With r²SCAN, we obtain for Ba1 F6 Sc1 Tl1 (P312, trigonal) a heat of formation of -3.66 eV atom⁻¹.
With rVV10, we obtain for Bi2S2Te (C2/m) (remark: doubtful: it relaxed to a cell whose proportions differ from the given one's by over 8%) a heat of formation of -0.34 eV atom⁻¹.
With HSE06, we obtain for Hf1 Mg3 N6 Ti2 (C2/m, monoclinic) a heat of formation of -1.46 eV atom⁻¹.
Calculations on Nd2Zn5Ge3 (P4mm) with r²SCAN yield a heat of formation of -0.49 eV atom⁻¹.
Calculations on Co4NiCu3 (R-3m) with GGA-PBEsol yield a heat of formation of 0.12 eV atom⁻¹.
Calculations on chalcostibite copper antimony disulfide with r²SCAN+D3 yield a heat of formation of -0.32 eV atom⁻¹. Experimentally, CuSbS2 (Pnma) has a formation enthalpy of -127 kJ/mol (at 298 K, by electromotive force measurements).
Calculations on rock-salt YbS (Fm-3m) with r²SCAN+D3 yield a heat of formation of -2.52 eV atom⁻¹. In the lab, YbS (Fm-3m) shows a formation enthalpy of -97.9 kcal/mol (298 K).
With r²SCAN+rVV10, we obtain for SnBi3 (R-3m) a heat of formation of 0.06 eV atom⁻¹.
Calculations on Ca1 O8 Pu1 Se2 (P-1, triclinic) with r²SCAN yield a heat of formation of -1.99 eV atom⁻¹.
Calculations on VGeSi (P3212) with r²SCAN yield a heat of formation of -0.26 eV atom⁻¹.
Calculations on Ge1 Pb2 Te3 (P-3m1, trigonal) with PET-OMat-S (machine-learned potential) yield a heat of formation of -0.29 eV atom⁻¹.
With r²SCAN+rVV10, we obtain for K2 Pd1 S4 W1 (Fddd, orthorhombic) a heat of formation of -0.98 eV atom⁻¹.